Ca1 O6 V2 Y1 (P2₁) was studied in r2SCAN+U, where its stiffness matrix element C11 equals 301 GPa, its stiffness matrix element C12 equals 147 GPa, its stiffness matrix element C13 equals 120 GPa, its stiffness matrix element C22 equals 286 GPa, its stiffness matrix element C23 equals 115 GPa and its stiffness matrix element C33 equals 334 GPa.

Within r2SCAN with HSE06 band edges, Cl on O's site in Nd(SO4)(OH) (P21/c) (site 4e at 0.24 0.59 0.04) (remark: further charges may be stable; 4f levels left out) is found to have a (+/−) defect level above the top of the valence band of 4.50 eV and a (+/−) defect level below the bottom of the conduction band of 2.88 eV.

Within GGA-PBEsol, LaNiO3 (Imma) (+2.25% shear strain between [010] and [001]) (remark: without LO-TO splitting) is found to have a maximum zone-center phonon frequency (no LO-TO splitting) of 606 cm^-1.

Al4 La1 Na1 Si4 (P2/m) was studied in r²SCAN, where its E_form equals -0.3 eV atom⁻¹.

Ge1 Sn1 Te3 (P3̄1m) was studied in rVV10, where its single-crystal elastic constant C33 equals 39.02 GPa, its single-crystal elastic constant C44 equals 5.77 GPa and its Poisson's ratio ν_H in the Hill approximation equals 0.362.

In experiments on MnGe (P213), the bulk modulus is 106 GPa (cubic B20, powder, neutron diffraction under pressure). Within r²SCAN, MnGe (P213) is found to have a pressure coefficient of the highest-frequency mode of 6.1 cm-1/GPa, a −d ln ω_max/d ln V of 1.75, a γ_min for phonon modes with ω ≥ 50 cm-1 of 1.75 and a K of 77 GPa.

Se4 Ti2 V1 (Cm) was studied in r²SCAN, where its logarithmic derivative of the magnetic moment with respect to volume equals 0.98 and its bulk modulus of elasticity equals 65.7 GPa.

Within r2SCAN+SOC, Nb2 Pd1 (Fmmm) is found to have a DOS near E_F (about ±0.4 eV) of 0.721 states/eV per atom.